compound; symmetry; case; theory; remark; result; experiment
anatase TiO2; I4_1/amd; Sc at the Ti position (Sc(Ti)), substituted fraction x = 1/10; GFN1-xTB (tight binding); doubtful: it relaxed to a cell whose proportions differ from the given one's by over 8%; "theoretical widest gap in the density of states around EF 2.055 eV; theoretical energy gap between occupied and unoccupied states 0.000 eV"; undoped TiO2 (anatase, I41/amd): band gap = 3.2 eV
rhombohedral ordered Mg0.875Zn0.125O; R-3m; In at the Mg position (In(Mg)) (site 2 of 4), doped with 14.3% indium; MS1; doubtful; theoretical widest gap in the density of states around EF 1.056 eV; -
Rb2NaTlF6; Fm-3m; Pb substituting for Tl, 1 in 4; HSE06 hybrid DFT; doubtful; theoretical widest gap in the density of states around EF 2.908 eV; -
triclinic VPO4F; P-1; -; PBE0-1/3; doubtful; theoretical widest gap in the density of states around EF 4.670 eV; -
YCd2BiO6; R3; -; M05-2X; doubtful; theoretical widest gap in the density of states around EF 5.886 eV; -
orthorhombic MgAg2InF7; Imma; -; r2SCANh; -; "theoretical widest gap in the density of states around EF 2.938 eV; theoretical energy gap between occupied and unoccupied states 2.938 eV"; -
Rb2KMnF6; I4/m; S substituting for F (4-fold site), 1 in 18; HSE06 hybrid DFT; -; "theoretical widest gap in the density of states around EF 2.367 eV; theoretical energy gap between occupied and unoccupied states 2.367 eV; net spin magnetisation per cell 11 μ_B; maximum local spin moment 3.465 μ_B"; -
rhombohedral K3ScCl6; R-3; -; HSE06 hybrid DFT; -; "theoretical widest gap in the density of states around EF 5.913 eV; theoretical energy gap between occupied and unoccupied states 5.913 eV"; -